Simulation summary

formula  space group  case  functional  result  expt.
Ca2Cu4ZnSi3  P-4m2, #115  -  r2SCAN meta-GGA  lattice constant a 4.063 Å; lattice constant c 9.859 Å  -
anti-NiAs-type niobium nitride  -  substitutional W on the Nb site, 1 in 18  r2SCAN meta-GGA  lattice constant a 2.962 Å; lattice constant c 5.590 Å; mean distance from the doped site to its 6 nearest neighbours 2.165 Å; change in volume per atom -0.334 %  -
Al3B3P4As2  P3m1, #156  -  r2SCAN meta-GGA  lattice constant a 3.585 Å; lattice constant c 18.04 Å; density 3.201 g/cm³; mean distance to the nearest neighbour 2.125 Å  -
Co2Cu3In5  P3m1, #156  -  r2SCAN meta-GGA  lattice constant a 3.109 Å; lattice constant c 21.33 Å; density 8.210 g/cm³; mean distance to the nearest neighbour 2.659 Å; shortest distance from Cu to its first shell of neighbours 2.442 Å; longest distance from Cu to its first shell of neighbours 2.712 Å  -
La6MnZnN2  I4/mmm, #139  +1.2% biaxial strain in the (110) plane  GGA-PBEsol  lattice constant a 5.360 Å; lattice constant c 16.36 Å; density 6.936 g/cm³; mean distance to the nearest neighbour 2.601 Å; shortest distance from Zn to its first shell of neighbours 3.178 Å; longest distance from Zn to its first shell of neighbours 3.178 Å  -
CoCrS2Br2  P21/m, #11  -  r2SCAN+rVV10  lattice constant a 7.925 Å; lattice constant b 3.442 Å; lattice constant c 9.180 Å; density 4.441 g/cm³; mean distance to the nearest neighbour 2.339 Å; β of the conventional cell 90.21 °  -
Hf2ZrN2  R-3m  -  r2SCAN meta-GGA  lattice constant a 3.230 Å; lattice constant c 23.36 Å; density 11.24 g/cm³; mean distance to the nearest neighbour 2.275 Å  -
CdZn4S2Se3  Imm2  I substituting for S (next to 4 Zn), 1 in 6  r2SCAN meta-GGA  lattice constant a 4.036 Å; lattice constant b 4.060 Å; lattice constant c 28.81 Å; mean distance from the doped site to its 4 nearest neighbours 2.814 Å; change in volume per atom 4.775 %  -
Li2ZrO3 (lithium zirconate)  Cmmm, #65  -  HSE06 hybrid DFT  lattice constant a 4.190 Å; lattice constant b 9.499 Å; lattice constant c 3.219 Å; density 3.969 g/cm³; mean distance to the nearest neighbour 1.976 Å  Li2ZrO3 (C2/c): density 4.15 g/cm³
Cs2MgSn3Se8  P212121, #19  -  vdW-DF-cx  lattice constant a 7.889 Å; lattice constant b 12.542 Å; lattice constant c 18.500 Å  a = 7.905, b = 12.766, c = 18.474 Å (293 K, diffraction, on the paper's own axes)
K2AgVS4  Fddd  -  r2SCAN+D3  lattice constant a 5.764 Å; lattice constant b 12.790 Å; lattice constant c 21.884 Å  a = 5.807, b = 12.939, c = 22.296 Å (diffraction, on the paper's own axes)
thortveitite-type manganese pyrophosphate  -  -  PBE+U  lattice constant a 6.746 Å; lattice constant b 8.726 Å; lattice constant c 4.609 Å; cell angle β 102.89 degrees  a = 6.62, b = 8.578, c = 4.538 Å (powder, 296 K, X-ray diffraction, on the paper's own axes)
Sn5Ge8C  Cm, #8  substitutional Pb on the Sn site (site 5 of 5), 1 in 15  r2SCAN meta-GGA  lattice constant a 7.192 Å; lattice constant b 4.153 Å; lattice constant c 23.92 Å; mean distance from the doped site to its 4 nearest neighbours 2.663 Å; change in volume per atom 0.481 %  -
Nb7Ni  R-3m  +1% uniaxial strain along [11-20]  r2SCAN meta-GGA  lattice constant a 9.249 Å; lattice constant c 11.05 Å; density 8.574 g/cm³; mean distance to the nearest neighbour 2.738 Å; shortest distance from Nb to its first shell of neighbours 2.670 Å; longest distance from Nb to its first shell of neighbours 3.283 Å  -
GeSb2Se4  R-3m, #166  at 1.5 GPa  r2SCAN+rVV10  lattice constant a 3.979 Å; lattice constant c 37.99 Å; density 6.043 g/cm³; mean distance to the nearest neighbour 2.778 Å; shortest distance from Se to its first shell of neighbours 2.772 Å; longest distance from Se to its first shell of neighbours 2.975 Å  -
Pd2AuTe6  P-31m  +1.2% biaxial strain in the (0001) plane  r2SCAN meta-GGA  lattice constant a 7.217 Å; lattice constant c 5.113 Å; density 8.464 g/cm³; mean distance to the nearest neighbour 2.752 Å; shortest distance from Au to its first shell of neighbours 2.850 Å; longest distance from Au to its first shell of neighbours 2.850 Å  -
YZrF6  Fm-3m, #225  -  r2SCAN meta-GGA  lattice constant a 8.570 Å; density 3.104 g/cm³; mean distance to the nearest neighbour 2.109 Å; shortest distance from Zr to its first shell of neighbours 2.098 Å; longest distance from Zr to its first shell of neighbours 2.098 Å  -
Ga4AlP2Sb3  R3m, #160  substitutional Zn on the Ga site (site 3 of 4), 1 in 16  r2SCAN meta-GGA  lattice constant a 4.138 Å; lattice constant c 51.20 Å; mean distance from the doped site to its 4 nearest neighbours 2.512 Å; change in volume per atom -0.489 %  -
MgSbSe2I  C2/m, #12  -0.8% uniaxial strain along [100]  r2SCAN meta-GGA  lattice constant a 13.44 Å; lattice constant b 4.066 Å; lattice constant c 10.36 Å; density 5.059 g/cm³; mean distance to the nearest neighbour 2.702 Å; shortest distance from I to its first shell of neighbours 2.844 Å  -
C34H28N4  C2/m, #12  at 1.5 GPa  r2SCAN+D3(BJ)  lattice constant a 18.69 Å; lattice constant b 6.351 Å; lattice constant c 12.17 Å; density 1.416 g/cm³; mean distance to the nearest neighbour 1.163 Å; shortest distance from N to its first shell of neighbours 1.153 Å  C34H28N4 (C2/m): b = 6.837 Å (single crystal, 296 K, single-crystal X-ray diffraction, on the paper's own axes)
GeSi4C4Sn  P3m1, #156  -  GGA-PBEsol  lattice constant a 3.267 Å; lattice constant c 14.08 Å; density 4.489 g/cm³; mean distance to the nearest neighbour 1.944 Å  -